At the r2SCAN level, YSc5 (space group R32) shows a net magnetization of 0.30 T and a spin polarisation P(EF) of -18 %.

At the HSE06 level, MgGaAlO₄ (space group P4₁22, No. 91) shows a high-frequency dielectric constant of 3.17, a refraction index of 1.78, a birefringence δ of 0.000, a below-bandgap Fresnel reflectance of 0.079 and an electronic polarizability of 6.81 Å³ per formula unit.

At the LDA level, TaPtTe₅ (space group Cmcm, No. 63) shows an electronic density of states near the Fermi level (within about 0.4 eV) of 0.294 states/eV per atom.

According to HISS, the (101̄0) La₆AlTe₂ surface (space group P6̄2m, No. 189) (22.4 Å thick film) (remark: doubtful: it includes the strain energy of another functional's geometry) has a γ_surf of 0.57 J/m^2.

According to r2SCAN, V₆NiGe (space group Pm3̄, No. 200) has a real part of the dielectric function at 633 nm of -11 and an imaginary part of the dielectric function at 633 nm of 33.

In experiments on NiTiO3 (R-3) at ambient pressure, the ordered moment is 2.25 μB (powder, for Ni, neutron diffraction). At the r2SCANh level, ilmenite NiTiO₃ (at 12 gigapascals) shows a largest local spin magnetic moment μ_spin of 1.678 μ_B.

According to r2SCAN+rVV10, a sheet of SnGeSe3 (space group P21/c) (2 layers) has a cleavage energy Ecl of 0.38 J/m^2.

According to r2SCAN, Ba₃Pt₂Zn (space group Pnma, No. 62) has a formation energy from the elements of -0.70 eV per atom.

At the PET-OMat-S (machine-learned potential) level, Ni₅CdAs (space group P4/mmm, No. 123) (remark: without LO-TO splitting) shows a highest optical phonon frequency at Γ of 285 cm-1.

According to r2SCAN, Mg₂Rh₄SnGe (space group P4/mmm, No. 123) has a lightness (L*) of 75, a CIE a* of -4, a colour coordinate b* of 5 and a chroma in the CIE L*a*b* colour space of 6.

At the r2SCAN+rVV10 level, Rb₃KCaCl₆ (space group R3̄c, No. 167) shows an electric field gradient Vzz at Rb of -1.42 ×10²¹ V/m², a η of the EFG at Rb of 0.74, a Rb quadrupolar coupling magnitude of 4.58 MHz, a Rb NQR frequency ν_NQR (highest line) of 2.49 MHz, an electric field gradient Vzz at K of -1.72 ×10²¹ V/m² and a η of the EFG at K of 0.00.

At the r2SCAN level, Sr2Pt4Ge3P (space group P-4m2) shows an absorption cross section per unit volume of a small sphere in water from 400 to 700 nm of 28 μm²/μm³ and an absorption cross section per unit volume of a small sphere in water from 700 to 1350 nm of 5.2 μm²/μm³.

According to r2SCAN, Ca2PaScP4 (space group P2/m) has an energy separation between the two highest valence bands of 0.00 eV.

At the r2SCAN level, ScCoNi₂Ga₄ (space group R3̄m, No. 166) shows a Weiss temperature θW of 108 K.

According to HSE06, substitutional Ti on the Hf site (TiHf) in ferroelectric orthorhombic HfO₂ (remark: the host may rearrange around Ti_Hf(+2)) has a (+/2+) defect level above the top of the valence band of 0.42 eV and a (+/2+) defect level below the bottom of the conduction band of 5.66 eV.

When unstrained Ca2SnO4 (Pbam) is measured, the band gap is 5.05 eV. According to HSE06, Ca₂SnO₄ (space group Pbam, No. 55) (biaxial ε∥ = +1%, (100) plane) has a calculated Eg of 4.45 eV.

At the HSE06 level, Li₂Dy₂ZrS₆ (space group C2/m, No. 12) (remark: 4f levels left out) shows a calculated Eg of 2.50 eV.

At the r2SCAN level, Mg₂Ni₂In (space group Immm, No. 71) shows an average Bader volume of Mg of 6.3 Å^3, an average Bader volume of Ni of 22.4 Å^3 and an average Bader volume of In of 24.7 Å^3.

According to r2SCAN, Mg₄HgS₅ (space group R3m, No. 160) (remark: signs depend on the cell's orientation) has a second-order NLO tensor element d22 of 10.5 pm/V, a second-order NLO tensor element d33 of -4.57 pm/V and a second-order NLO tensor element d31 of 3.74 pm/V.

At the r2SCAN+rVV10 level, NbOI₂ (space group C2, No. 5) shows an average Bader volume of Nb of 13.1 Å^3, an average Bader volume of O of 14.6 Å^3 and an average Bader volume of I of 40.4 Å^3.

At the r2SCAN level, Sr2Au4In2Al (space group I4/mmm) shows an absorption cross section per unit volume of a small sphere in water from 400 to 700 nm of 23 μm²/μm³ and an absorption cross section per unit volume of a small sphere in water from 700 to 1350 nm of 3.6 μm²/μm³.

According to r2SCAN, ScMg₂In (space group Cmcm, No. 63) has a shear modulus G of 31.4 GPa, a Young's modulus E of 79.5 GPa, a Poisson's ratio (μ) of 0.26, a theoretical density of 3.96 g/cm3, a bulk modulus of 55.9 GPa and a universal elastic anisotropy index of 0.63.

According to r2SCAN, NiZnAl₄ (space group I4₁/amd, No. 141) has a DOS(EF) of 0.30 per eV per atom.

At the r2SCAN level, TlPS₂Se₂ (space group C2, No. 5) shows a softest optical mode frequency at q = 0 (negative if unstable) of 46.34 cm-1, an orientation-averaged phonon thermal conductivity at 300 K of 1.605 W/mK and an average lattice thermal conductivity of the isotopically pure crystal at 300 K of 1.617 W/mK.

At the r2SCAN level, Na₂PtSe₂ (space group Cmc2₁, No. 36) (at 300 kelvin) shows a phonon frequency below which 50% of the heat is carried of 48 cm-1 and a phonon frequency below which 90% of the heat is carried of 101 cm-1.

At the r2SCAN+rVV10 level, K₂UNp₂Se₆ (space group C2/m, No. 12) shows an electric field gradient Vzz at K of -1.11 ×10²¹ V/m², a η of the EFG at K of 0.05, a K quadrupolar coupling magnitude of 1.62 MHz and a K NQR frequency ν_NQR (highest line) of 0.810 MHz.

According to r2SCAN, BeCdZn2TeSe3 (space group Pm) has a hole conductivity effective mass (directional harmonic mean) of 0.374 m_0.

At the r2SCAN+U level, Bi2ZnCrO6 (space group Cm) shows a ratio of bulk modulus to shear modulus of 2.23, a longitudinal wave speed cL of 4.28 km s⁻¹, a sound velocity vT (shear mode) of 2.27 km s⁻¹, a mean acoustic wave velocity of 2.53 km s⁻¹, a characteristic Debye temperature Θ of 322 K and a minimum lattice thermal conductivity of 0.89 W/mK.

At the r2SCAN+U level, Ra4CaCu2O6(CO3) (space group Amm2) shows a shortest C–O bond length of 1.29 Å, a shortest Cu–O bond length of 1.82 Å, a shortest Ca–O bond length of 2.25 Å and a shortest Ra–O bond length of 2.83 Å.

At the r2SCAN level, Nb2Pt9Ga (space group P4/mmm) shows a real part of the dielectric function at 633 nm of 14 and an imaginary part of the dielectric function at 633 nm of 32.

At the r2SCAN + spin-orbit coupling level, AgSnSeF (space group P4/nmm, No. 129) (remark: The undoped crystal's own electrons and holes change the coefficient by 10 μV/K or more up to 10¹⁸ per cm³ at 900 K, and the second set's often at heavier doping and lower temperature too. Those values hang on the gap, and on giving electrons and holes the same relaxation time. r2SCAN usually makes a gap too narrow. HSE06 gives these bands a gap of 1.60 eV) shows a relaxation-time-normalized electrical conductivity of the undoped crystal at 600 K of 0.00021 ×10¹⁸ per Ω m s and a relaxation-time-normalized electrical conductivity of the undoped crystal at 900 K of 0.019 ×10¹⁸ per Ω m s.

According to r2SCAN+U+rVV10, KTlVCl₄ (space group I4mm, No. 107) has a magnitude of ms(V) with SOC of 2.46 μ_B.